Calculated properties

formula & symmetry & system & theory & remark & atomic volume [A^3/atom] & experiment \\
\hline
Al1 Dy1 Pt1 & Pnma, no. 62 & - & r2SCAN & - & 19.4 & - \\
Ga1 Hg1 La1 & P6$_{3}$/mmc, no. 194 & - & HSE06 & - & 25.5 & - \\
In(SeO3)(OH) & P-1 & - & r2SCAN & - & 13.1 & - \\
C2 Pd1 U2 & I4/mmm, no. 139 & - & HISS & doubtful & 16.7 & - \\
RuNiCuAl3 & Amm2 & - & SG4 & - & 13.0 & - \\
PdNi5 & Cmmm & - & EAM (force field) & - & 11.6 & - \\
M-type LuTaO$_{4}$ & C2/c, no. 15 & - & r2SCAN & - & 11.8 & LuTaO4 (P2/c): volume 11.92 Å³/atom (diffraction) \\
K2 Si1 Te4 Zn1 & I$\bar{4}$2m, no. 121 & - & r2SCAN+rVV10 & - & 31.2 & - \\
Pb1 Rh1 Sc3 Si1 Y3 & P$\bar{6}$, no. 174 & - & PET-MAD-S 1.6 (machine-learned potential) & - & 23.9 & - \\
Y2TaNbSn2 & P-4m2 & - & HSE06 & - & 23.7 & - \\
Ba2 Bi1 Cl1 & R$\bar{3}$m, no. 166 & - & PET-OMAD-S (machine-learned potential) & - & 39.4 & - \\
C$_{10}$H$_{12}$F$_{6}$O$_{6}$ & P2$_{1}$, no. 4 & - & r2SCAN+rVV10 & - & 8.9 & - \\
Al2 Ba3 Ge1 Si1 & C2/c, no. 15 & - & optPBE-vdW & - & 32.0 & - \\
Se7 Y5 & C2/m, no. 12 & - & MACE-MPA-0 (machine-learned potential) & - & 26.3 & - \\
Co4 Cu1 Se8 & F$\bar{4}$3m, no. 216 & +2.4% strain applied along the [001] axis & PET-OMat-S (machine-learned potential) & - & 19.1 & - \\
C1 S14 & R$\bar{3}$m, no. 166 & - & rVV10 & - & 25.4 & volume 25.30 Å³/atom (diffraction) \\
TiPtAl & P63/mmc & +2.4% uniaxial strain along [11-20] & HSE06 & - & 15.3 & - \\
O6 Se1 Sr1 Zr1 & P312, no. 149 & - & HSE06 & - & 13.9 & - \\
Cd2ScBiO6 & R3 & - & r2SCAN & - & 13.0 & - \\
Na3LiPu2Se6 & C2/m & - & r2SCAN+rVV10 & - & 24.8 & - \\
Bi4 Ir4 S1 Te3 & R3, no. 146 & - & PET-OMAD-S (machine-learned potential) & - & 22.3 & - \\
TlAgPu2Br8 & P2/m & - & r2SCAN+rVV10 & - & 34.4 & - \\
Al2 Ge1 Te1 & I$\bar{4}$2d, no. 122 & - & r2SCAN & - & 26.8 & - \\
Cd4 Mg1 Se5 Te1 Zn1 & Cm, no. 8 & - & LDA & - & 27.3 & - \\